Simulation summary

linear response in PBEsol run on A15 Nb3Sn finished: λ = 1.66 [lab value: electron–phonon coupling constant = 1.6 (inversion of superconducting tunnelling spectra)]
linear response in PBEsol run on ScRuSb (#216) finished: λ = 1.05
linear response in PBEsol run on TiMo (#221) finished: λ = 1.84
linear response in PBEsol run on RaAu (#63) finished: λ = 0.32
linear response in PBEsol run on Pa3Te (Pm-3m) finished: λ = 0.20
linear response in PBEsol run on Ti4Mo2ZnGe (#123) finished: λ = 0.29
linear response in r²SCAN run on Hf2Ag (#139) finished: λ = 0.20
linear response in r²SCAN run on spinel CuRh2S4 finished: λ = 0.63
linear response in PBEsol run on PdHgCd2 (#139) finished: λ = 0.36
linear response in PBEsol run on Pd4H3 (R-3m) finished: λ = 0.47
linear response in PBEsol run on ScTiN2 (I41/amd) finished: λ = 0.51
linear response in PBEsol run on YCo2B2C (#139) finished: λ = 0.28
linear response in PBEsol run on Ti2TlC MAX phase finished: λ = 0.13